Simulation summary

Zr4MoNi (space group F-43m)
functional: r2SCAN
states at the Fermi level: 0.80 per eV per atom

C4H10Se (space group P2_1), at a pressure of 2 GPa
functional: mTASK
hole mass (harmonic mean over directions): 4.785 m_e

SrMo3O6(PO4)2 (space group P2_1/m), temperature: 300 K
functional: r²SCAN+U
frequency below which heat is carried in 100 nm grains (90%): 263 cm-1

BaIr2Sn2 (space group I4/mmm)
functional: r2SCAN
interband ε2 (0.5 eV): 15
interband ε2 (0.75 eV): 23
interband ε2 (1 eV): 22
interband ε2 (1.25 eV): 20
interband ε2 (1.5 eV): 24
interband ε2 (2 eV): 14

Li2Mg3GeSi (space group R3m)
functional: HSE06
calculated least direct gap: 1.13 eV
calculated band gap with spin-orbit coupling: 0.34 eV

ZnSb2 (space group P21/c), temperature: 600, bands: hse06, carriers: electrons, doping: 19
functional: AMSET without the carriers' screening of phonons (r²SCAN's bands fitted to HSE06's, with spin-orbit coupling)
rate at which polar phonons scatter electrons in the pure crystal at 600 K: 15.5 per ps
Seebeck coefficient with 10¹⁹ electrons per cm³ at 600 K by AMSET: -354 μV/K

Cu7TiV8O32 (space group P1)
functional: r²SCAN+U+rVV10
remark: the magnetic order is undecided
largest atomic moment: 0.67 μB
magnetisation: 0.02 T
lead of parallel spins over the best other order: 0.0 meV per magnetic atom

C14H14Br4Hg2S2 (space group C2/c)
functional: r²SCAN+rVV10
electrons per atom (filled shells, Br 4p): 5.5
band centre from the valence band top (filled shells, Br 4p): -1.37 eV

MgCuAs (space group Pnma)
functional: r2SCAN
calculated least direct gap's slope with the logarithm of the volume: -4.78 eV

HgCdTe2 (112) [zincblende (110)]/cubic ZrO2 (110) heterojunction
functional: r²SCAN+rVV10 with HSE06 band edges
valence offset (film less substrate): 2.95 eV
conduction offset (film less substrate): -1.62 eV

C10H16ClN3O3 (space group P-1)
functional: HSE06
calculated band gap: 2.61 eV

LiNdGeO4 (space group Pbcn)
functional: r2SCAN
static dielectric constant: 13.5

BaYMn2O5 (space group P4/mmm), neutral O vacancy, site 4i at 0 0.5 0.32, O-rich
functional: r²SCAN+U
unrelaxed formation energy: 5.19 eV
change of net moment: 0.5 μB

Sr3Ti2O7 (001) on MoSe2 (0001)
functional: r²SCAN+rVV10
work of separation: 0.429 J/m²
shortest distance across: 3.25 Å
interface dipole: -0.532 eV

CaCo3(P2O7)2 (space group P2_1/c)
functional: r²SCAN+U
electrons per atom (filled shells, Co 3d): 7.2
band centre from the valence band top (filled shells, Co 3d): -2.36 eV
electrons per atom (filled shells, P 3p): 1.1
band centre from the valence band top (filled shells, P 3p): -6.15 eV
electrons per atom (filled shells, O 2p): 5.1
band centre from the valence band top (filled shells, O 2p): -3.81 eV

NaCePo2 (space group R-3m)
functional: r²SCAN+rVV10
nearest neighbours (Ce–Po): 3.28 Å
nearest neighbours (Na–Po): 3.31 Å

CuIn5Se8 (space group P-42m)
functional: r²SCAN+rVV10
mean on site force constant (Cu): 58 N/m
mean on site force constant (In): 138 N/m
mean on site force constant (Se): 117 N/m

ordered AlSb0.5P0.5 (1 0 1) surface (space group I-42d), terminated by a half-occupied layer of Al, with Sb beneath
functional: r²SCAN+rVV10
surface energy: 1.20 J/m2

CaYS2 (space group P6_3/mmc)
functional: r2SCAN
resistivity times mean free path along worst axis: 20.2 ×10⁻¹⁶ Ω m²

Sc3Mn2RhSi3 (space group Amm2)
functional: r2SCAN
net magnetic moment: 0.00 μB/atom

LiAlS3O6Cl4 (space group Pnma)
functional: r²SCAN+rVV10
volume: 19.7 Å³/atom
experiment: volume 21.41 Å³/atom (diffraction)

Pb8Bi4I3Br (space group R-3m)
functional: PET-MAD-S 1.6 (machine-learned potential)
elastic Debye temperature: 123.5 K

CuAlSn2O6 (space group R3), at 8 GPa
functional: PBEsol
volume: 10.4 Å³/atom

ZrGeTe4 (010)/CeO2 (110) heterojunction
functional: r²SCAN+rVV10 with HSE06 band edges
valence offset (film less substrate): 1.76 eV
conduction offset (film less substrate): -1.08 eV